Calculated properties

When B1 RbF is calculated with PBE, the orientation-averaged linear thermal expansion coefficient α_L(300 K) is 37.41 ppm/K, the macroscopic Grüneisen parameter at 300 K is 1.668, the C_P(T = 300 K) is 51.00 J/(mol K) and the third-law entropy at 298.15 K is 83.28 J/(mol K). Experiment gives it a linear thermal expansion coefficient of 34 10⁻⁶/K (NaCl structure, 298 K, dilatometer), a Grüneisen parameter of 1.427 (rock salt, 300 K, pulse ultrasonic), a heat capacity of 12.6 cal/(mol K) (298 K) and a standard entropy of 72.8 J/(mol K) (298.15 K).
When rock-salt ZrN is calculated with PBEsol, the orientation-averaged linear thermal expansion coefficient α_L(300 K) is 6.227 ppm/K, the macroscopic Grüneisen parameter at 300 K is 1.804, the C_P(T = 300 K) is 40.14 J/(mol K) and the third-law entropy at 298.15 K is 37.98 J/(mol K). As measured, ZrN (Fm-3m) has a linear thermal expansion coefficient of 7.3 10⁻⁶/K (fcc), a heat capacity of 42 J/(mol K) (cubic) and a standard entropy of 38.86 J/(mol K) (298 K).
When Ta2AsP [Pc] is calculated with PET-OMAD-S (machine-learned potential), the orientation-averaged linear thermal expansion coefficient α_L(300 K) is 6.090 ppm/K, the macroscopic Grüneisen parameter at 300 K is 1.515, the C_P(T = 300 K) is 90.72 J/(mol K) and the third-law entropy at 298.15 K is 112.36 J/(mol K).
We ran PBEsol on Rh3Ag [Pm-3m] and found that its orientation-averaged linear thermal expansion coefficient α_L(300 K) is 10.25 ppm/K, its macroscopic Grüneisen parameter at 300 K is 2.498, its C_P(T = 300 K) is 102.04 J/(mol K) and its third-law entropy at 298.15 K is 141.12 J/(mol K).
When rock-salt PbSe is calculated with PBE, the orientation-averaged linear thermal expansion coefficient α_L(300 K) is 26.16 ppm/K, the macroscopic Grüneisen parameter at 300 K is 2.752, the C_P(T = 300 K) is 52.42 J/(mol K) and the third-law entropy at 298.15 K is 104.82 J/(mol K). In experiments on it, the linear thermal expansion coefficient is 19.4 10⁻⁶/K (cubic, 300 K), the Grüneisen parameter is 1.65 (NaCl type), the heat capacity is 50.3 J/(mol K) (NaCl type, 300 K) and the standard entropy is 102.5 J/(mol K) (298 K).
When hexagonal close-packed Li is calculated with PBEsol, the orientation-averaged linear thermal expansion coefficient α_L(300 K) is 36.79 ppm/K, the macroscopic Grüneisen parameter at 300 K is 0.803, the C_P(T = 300 K) is 23.51 J/(mol K) and the third-law entropy at 298.15 K is 26.87 J/(mol K). When Li (Im-3m) is measured, the linear thermal expansion coefficient is 46 10⁻⁶/K (293 K, recommended value), the Grüneisen parameter is 0.878 (295 K, measured P-V-T equation of state) and the standard entropy is 29.09 J/(mol K) (298 K). When Li (bcc, Im-3m) is measured, the heat capacity is 24.7 J/(mol K) (298 K).
We ran PET-OMAD-S (machine-learned potential) on NiBe [Pm-3m] and found that its orientation-averaged linear thermal expansion coefficient α_L(300 K) is 10.73 ppm/K, its macroscopic Grüneisen parameter at 300 K is 1.523, its C_P(T = 300 K) is 39.70 J/(mol K) and its third-law entropy at 298.15 K is 36.48 J/(mol K).
When rock-salt NaCl [Fm-3m] (at 6 GPa) is calculated with LDA, the orientation-averaged linear thermal expansion coefficient α_L(300 K) is 17.19 ppm/K, the macroscopic Grüneisen parameter at 300 K is 1.419, the C_P(T = 300 K) is 47.08 J/(mol K) and the third-law entropy at 298.15 K is 58.54 J/(mol K). As measured, NaCl (B1 rock salt, Fm-3m) at ambient pressure has a linear thermal expansion coefficient of 39.2 10⁻⁶/K (300 K, earlier thermal expansion measurement). As measured, NaCl (Fm-3m) at ambient pressure has a heat capacity of 12 cal/(mol K) (298 K). As measured, NaCl (halite, Fm-3m) at ambient pressure has a standard entropy of 72.5 J/(mol K) (298 K). As measured, NaCl (rock salt, Fm-3m) at ambient pressure has a Grüneisen parameter of 1.58 (295 K, from measured expansion, bulk modulus and heat capacity).
We ran PBEsol on zinc-blende InP and found that its orientation-averaged linear thermal expansion coefficient α_L(300 K) is 4.478 ppm/K, its macroscopic Grüneisen parameter at 300 K is 0.606, its C_P(T = 300 K) is 45.32 J/(mol K) and its third-law entropy at 298.15 K is 64.56 J/(mol K). Experimentally, it has a linear thermal expansion coefficient of 4.5 10⁻⁶/K (300 K), a Grüneisen parameter of 0.6 (high-temperature value, thermal expansion), a heat capacity of 45.2 J/(mol K) (zincblende, 300 K) and a standard entropy of 59.8 J/(mol K) (298 K).
We ran PET-OMAD-S (machine-learned potential) on In2AlCu3O6 [C2/m] and found that its orientation-averaged linear thermal expansion coefficient α_L(300 K) is 6.783 ppm/K, its macroscopic Grüneisen parameter at 300 K is 1.083, its C_P(T = 300 K) is 235.2 J/(mol K) and its third-law entropy at 298.15 K is 256.0 J/(mol K).
We ran PBEsol on RhAgMg2 [Fm-3m] and found that its orientation-averaged linear thermal expansion coefficient α_L(300 K) is 15.31 ppm/K, its macroscopic Grüneisen parameter at 300 K is 1.866, its C_P(T = 300 K) is 95.96 J/(mol K) and its third-law entropy at 298.15 K is 130.80 J/(mol K).
We ran PET-OMAD-S (machine-learned potential) on HfTi3H8 [I4/mmm] (remark: doubtful: it relaxed to a cell whose proportions differ from the given one's by over 8%) and found that its orientation-averaged linear thermal expansion coefficient α_L(300 K) is 5.990 ppm/K, its macroscopic Grüneisen parameter at 300 K is 1.273, its C_P(T = 300 K) is 112.40 J/(mol K) and its third-law entropy at 298.15 K is 126.5 J/(mol K).
We ran PBEsol on W [Im-3m] and found that its orientation-averaged linear thermal expansion coefficient α_L(300 K) is 4.404 ppm/K, its macroscopic Grüneisen parameter at 300 K is 1.701, its C_P(T = 300 K) is 24.18 J/(mol K) and its third-law entropy at 298.15 K is 32.95 J/(mol K). Experimentally, W (Im-3m) has a linear thermal expansion coefficient of 4.5 10⁻⁶/K (bcc, wire), a Grüneisen parameter of 1.62 (bcc, 298 K, from expansion, compressibility and heat capacity), a heat capacity of 24.6 J/(mol K) (298 K) and a standard entropy of 32.6 J/(mol K) (298.15 K, evaluated compilation).
We ran PET-OMAD-S (machine-learned potential) on Al6P5N [P31m] and found that its orientation-averaged linear thermal expansion coefficient α_L(300 K) is 3.541 ppm/K, its macroscopic Grüneisen parameter at 300 K is 0.550, its C_P(T = 300 K) is 241.6 J/(mol K) and its third-law entropy at 298.15 K is 243.5 J/(mol K).
When BiLa [Fm-3m] is calculated with PBEsol, the orientation-averaged linear thermal expansion coefficient α_L(300 K) is 10.92 ppm/K, the macroscopic Grüneisen parameter at 300 K is 1.505, the C_P(T = 300 K) is 49.76 J/(mol K) and the third-law entropy at 298.15 K is 94.60 J/(mol K).
When Nb2YLaO8 [C2] is calculated with PET-OMAD-S (machine-learned potential), the orientation-averaged linear thermal expansion coefficient α_L(300 K) is 11.75 ppm/K, the macroscopic Grüneisen parameter at 300 K is 1.803, the C_P(T = 300 K) is 239.8 J/(mol K) and the third-law entropy at 298.15 K is 248.0 J/(mol K).
When CsCl-type CsBr is calculated with PBEsol, the orientation-averaged linear thermal expansion coefficient α_L(300 K) is 49.94 ppm/K, the macroscopic Grüneisen parameter at 300 K is 2.220, the C_P(T = 300 K) is 54.46 J/(mol K) and the third-law entropy at 298.15 K is 114.20 J/(mol K). In the lab, it shows a linear thermal expansion coefficient of 48 10⁻⁶/K (cubic, single crystal), a Grüneisen parameter of 2.031 (CsCl structure, 293 K), a heat capacity of 52.93 J/(mol K) (298 K) and a standard entropy of 113.1 J/(mol K) (298.15 K, evaluated compilation).
When In4AsN3 [P-43m] is calculated with PET-OMAD-S (machine-learned potential), the orientation-averaged linear thermal expansion coefficient α_L(300 K) is 4.367 ppm/K, the macroscopic Grüneisen parameter at 300 K is 0.687, the C_P(T = 300 K) is 170.40 J/(mol K) and the third-law entropy at 298.15 K is 221.84 J/(mol K).
We ran PET-OMAD-S (machine-learned potential) on rock-salt RbBr and found that its orientation-averaged linear thermal expansion coefficient α_L(300 K) is 43.66 ppm/K, its macroscopic Grüneisen parameter at 300 K is 1.676, its C_P(T = 300 K) is 52.66 J/(mol K) and its third-law entropy at 298.15 K is 108.86 J/(mol K). In the lab, it shows a linear thermal expansion coefficient of 38 10⁻⁶/K (NaCl type), a Grüneisen parameter of 1.46 (NaCl structure, high-temperature limit), a heat capacity of 52.84 J/(mol K) (298 K) and a standard entropy of 108.3 J/(mol K) (298.2 K, heat capacity integration).
When rock-salt CsCl is calculated with PBEsol, the orientation-averaged linear thermal expansion coefficient α_L(300 K) is 35.20 ppm/K, the macroscopic Grüneisen parameter at 300 K is 1.580, the C_P(T = 300 K) is 51.68 J/(mol K) and the third-law entropy at 298.15 K is 104.50 J/(mol K). When CsCl (Pm-3m) is measured, the linear thermal expansion coefficient is 50 10⁻⁶/K (298 K), the Grüneisen parameter is 1.97 (expansion) and the standard entropy is 100.1 J/(mol K) (298 K). When CsCl (sII) is measured, the heat capacity is 52.5 J/(mol K) (298.15 K).
We ran PET-OMAD-S (machine-learned potential) on Sr4H4Br3Cl [I4mm] and found that its orientation-averaged linear thermal expansion coefficient α_L(300 K) is 25.65 ppm/K, its macroscopic Grüneisen parameter at 300 K is 1.818, its C_P(T = 300 K) is 233.5 J/(mol K) and its third-law entropy at 298.15 K is 352.8 J/(mol K).
When rock-salt ZnO is calculated with PBE, the orientation-averaged linear thermal expansion coefficient α_L(300 K) is 16.44 ppm/K, the macroscopic Grüneisen parameter at 300 K is 2.316, the C_P(T = 300 K) is 45.20 J/(mol K) and the third-law entropy at 298.15 K is 50.82 J/(mol K). Experiment gives ZnO (Fm-3m) a linear thermal expansion coefficient of 15.9 10⁻⁶/K (nanostructure, 298 K, X-ray powder diffraction). Experiment gives ZnO (P63mc) a Grüneisen parameter of 0.64 (298 K). Experiment gives ZnO (hexagonal, P63mc) a heat capacity of 40.2 J/(mol K) (single crystal). Experiment gives ZnO (zincite, P63mc) a standard entropy of 43.64 J/(mol K) (298 K).
We ran PBEsol on Cu6AuPt [Fm-3m] and found that its orientation-averaged linear thermal expansion coefficient α_L(300 K) is 12.25 ppm/K, its macroscopic Grüneisen parameter at 300 K is 2.152, its C_P(T = 300 K) is 195.60 J/(mol K) and its third-law entropy at 298.15 K is 276.48 J/(mol K).
When rock-salt NbC [Fm-3m] is calculated with PET-OMAD-S (machine-learned potential), the orientation-averaged linear thermal expansion coefficient α_L(300 K) is 8.584 ppm/K, the macroscopic Grüneisen parameter at 300 K is 2.397, the C_P(T = 300 K) is 38.46 J/(mol K) and the third-law entropy at 298.15 K is 40.48 J/(mol K). When NbC (Fm-3m) is measured, the linear thermal expansion coefficient is 7.02 10⁻⁶/K, the heat capacity is 8.88 cal/(mol K) (298 K) and the standard entropy is 8.38 cal/(mol K) (NaCl type, 298 K).